First-principles data

## Bi$_{2}$MgO$_{4}$ (No. 12), substitutional Sm on the Bi site (Sm$_{\mathrm{Bi}}$), under the most favorable growth conditions for the defect
r²SCAN with HSE06 band edges results
E$_{form}$ (E$_{F}$ at midgap): 0.88 eV

## Al$_{8}$Sc$_{3}$Zr (No. 156)
DFT-r2SCAN results
average Bader charge of Sc: 1.37 e
average Bader charge of Zr: 0.96 e
average Bader charge of Al: -0.63 e

## ZrPt (Cmcm)
DFT-PBE results
formation energy from the elements: -1.10 eV atom⁻¹
expt.: formation enthalpy -190 kJ/mol

## LaFeAsO (P4/nmm), at 600 K
DFT-r2SCAN results
median group speed of heat-carrying modes in the direction of best heat conduction: 2.0 km/s
τ$_{median}$ of heat carriers along the axis of largest κ: 6.5 ps

## Ag3Zn3In (P63/m)
DFT-r2SCAN results
a-axis lattice constant: 7.583 Å
cell length c: 4.677 Å

## HfMn6Ga6 (Imm2)
DFT-r2SCAN results
Ga 4p PDOS per atom integrated over occupied states: 2.4
centroid of the occupied Ga 4p PDOS (E$_{F}$ = 0): -3.45 eV

## manganese(II) chromite (MnCr$_{2}$O$_{4}$) (No. 227)
r²SCAN+rVV10 results
calculated energy gap: 2.16 eV
expt.: band gap 2.5 eV (single crystal, 10 K, optical conductivity onset from reflectivity)

## RbS$_{2}$SnTl (No. 12)
r²SCAN+rVV10 results
energy above hull (E$_{hull}$): 75 meV/atom
cohesion energy: 3.29 eV atom⁻¹
mass density: 5.00 g cm⁻³
formation energy per atom including spin-orbit coupling: -0.707 eV atom⁻¹

## Cs$_{6}$GaSb$_{3}$ (No. 11)
an optimally tuned hybrid with spin-orbit coupling results
calculated energy gap: 1.43 eV

## Ga$_{4}$Ir$_{3}$RuY$_{2}$ (No. 115)
DFT-r2SCAN results
DOS at E$_{F}$: 0.44 per eV per atom

## CoIr$_{2}$Sc$_{3}$Sn$_{3}$ (No. 189)
DFT-r2SCAN results
G-modulus: 73.5 GPa
Young's modulus E: 187 GPa
Poisson's ratio (μ): 0.27
mass density: 9.55 g cm⁻³
bulk modulus B: 135 GPa
elastic anisotropy (universal index): 0.23

## AuGa$_{3}$Y$_{3}$ (No. 12)
DFT-r2SCAN results
C$_{11}$: 153 GPa
C$_{12}$: 51.9 GPa
C$_{13}$: 44.3 GPa
C$_{22}$: 148 GPa
C$_{23}$: 54.9 GPa
C$_{33}$: 137 GPa

## SeZr$_{2}$ (No. 58), temperature: 300 K
DFT-r2SCAN results
third-order anharmonic force in classically sampled thermal configurations as a percent of the harmonic force: 15
percentage contribution of four-phonon processes to the scattering of heat-carrying phonons: 4
wave-like tunneling share of κ$_{L}$ in percent: 6

## CuHfPdRh (No. 47)
DFT-r2SCAN results
calculated energy gap: 0.00 eV

## O$_{14}$P$_{4}$PbV$_{2}$ (No. 2)
r²SCAN+U results
hole effective mass at 2° from [1−1−1]: 3.1 m_e
hole effective mass at 17° from [110]: 12 m_e
hole effective mass at 14° from [1−11]: 35 m_e

## FPtTe$_{2}$ (No. 12), temperature: 600 K
r²SCAN+rVV10 results
50% thermal conductivity accumulation frequency at 100 nm grain size: 52 cm^-1
90% thermal conductivity accumulation frequency at 100 nm grain size: 88 cm^-1

## orthorhombic La$_{2}$TiO$_{5}$ (100)/tetragonal BaTiO$_{3}$ (100) heterostructure, lattice match 3
r²SCAN+rVV10 with HSE06 band edges results
VBO (La$_{2}$TiO$_{5}$ relative to BaTiO$_{3}$): 0.383 eV
CBO (La$_{2}$TiO$_{5}$ relative to BaTiO$_{3}$): 2.19 eV

## HfTi2O (Cmmm), (100) surface, 6.9 Å film
DFT-PBEsol results
DOS within ~0.2 eV of E$_{F}$: 1.156 states/eV per atom

## PtTeS on GaSe
r²SCAN+rVV10 with HSE06 band edges results
CBO (PtTeS relative to GaSe): -1.769 eV

## Mn$_{4}$MoZn (No. 216)
DFT-r2SCAN results
average Bader charge of Mo: 0.19 e
average Bader charge of Mn: -0.06 e
average Bader charge of Zn: 0.04 e

## ordered PdIn$_{0.25}$Ga$_{0.75}$ (No. 146)
DFT-r2SCAN results
R(450 nm): 53 %
R(550 nm): 61 %
R(633 nm): 59 %
R(650 nm): 58 %

## Ba$_{2}$O$_{3}$Zn (No. 15)
r²SCANh results
magnetic moment per atom: 0.00 Bohr magnetons per atom

## SmYb4O(BO3)3 (Cm)
DFT-HSE06 results
remark: 4f levels left out
calculated lowest direct bandgap: 1.57 eV

## Freon 116 (C$_{2}$F$_{6}$) (No. 12), interstitial H (H$_{\mathrm{i}}$)
the study of a defect (r²SCAN+rVV10, against HSE06's band edges) results
mid-gap defect formation energy in the most favourable chemical-potential limit: 2.54 eV